First-principles data

[SevenNet-l3i5+D3(BJ) (machine-learned potential)] CCl3F3Si (space group C2/m), +2.4% uniaxial strain along [100]: mean atomic volume = 21.8 A^3/atom [lab value: unstrained CCl3F3Si (C2/m): volume 21.24 Å³/atom (diffraction)]
[r2SCAN] La2Pd3AuP4 (space group P-4m2): mean atomic volume = 18.4 A^3/atom
[PBEsol] monoclinic Cd4Zn2SeS3Te2 (space group C2), (001) in-plane biaxial strain of -1.5%: mean atomic volume = 25.8 A^3/atom
[PBEsol] monoclinic Sr2CaZr3O9 (space group Pm): mean atomic volume = 13.4 A^3/atom
[r2SCAN+rVV10] tetragonal Cs4Sr3Br10 (space group I4/mmm): mean atomic volume = 42.2 A^3/atom
[HSE06] ReB2 (space group R-3m): mean atomic volume = 8.8 A^3/atom [lab value: ReB2 (P63/mmc): volume 9.08 Å³/atom (diffraction)]
[rev-vdW-DF2] trigonal ordered PtTe0.5Se0.5S (space group P3m1), superlattice, 2/2 stacking: mean atomic volume = 20.0 A^3/atom
[r2SCAN+rVV10] Na2TlPaTe4 (space group P2/m): mean atomic volume = 33.1 A^3/atom
[rVV10] C12H28NiP2Se4 (space group P21/c): mean atomic volume = 10.6 A^3/atom [lab value: volume 10.85 Å³/atom (100 K, diffraction)]
[r2SCAN] Hf2ZrIn (space group I4/mmm): mean atomic volume = 22.0 A^3/atom
[r2SCAN] orthorhombic NaBaRh4P4 (space group Cmmm): mean atomic volume = 19.2 A^3/atom
[r2SCAN] TaV6Ru5 (space group Immm): mean atomic volume = 13.7 A^3/atom
[r2SCAN+U] triclinic Ba4Pu3MoO12 (space group P-1): mean atomic volume = 16.2 A^3/atom
[r2SCAN+rVV10] tetragonal K2CdI2F2 (space group I4/mmm): mean atomic volume = 26.1 A^3/atom
[PET-MAD-S 1.6 (machine-learned potential)] hexagonal InGaO3 (space group P61): mean atomic volume = 15.6 A^3/atom [lab value: InGaO3 (P63/mmc): volume 11.42 Å³/atom (diffraction)]
[r2SCAN] monoclinic Sn5GeS2Se2Te2 (space group Cm): mean atomic volume = 28.3 A^3/atom